Compound, Space group, Method, Theoretical absorption onset relative to the band gap [eV], Birefringence at a wavelength of 589 nm, 589 nm refractive index, measured
rhombohedral LaAlO3, R-3c, "an independent-particle absorption spectrum (r2SCAN, shifted to HSE06's gap)", 0.44, 0.017, 2.05, "refractive index 2 (at 1240 nm, spectroscopic ellipsometry)"
RbKTe2 (rubidium potassium telluride), No. 189, "an independent-particle absorption spectrum (r2SCAN+rVV10, shifted to HSE06's gap)", 1.91, 1.156, 2.37, -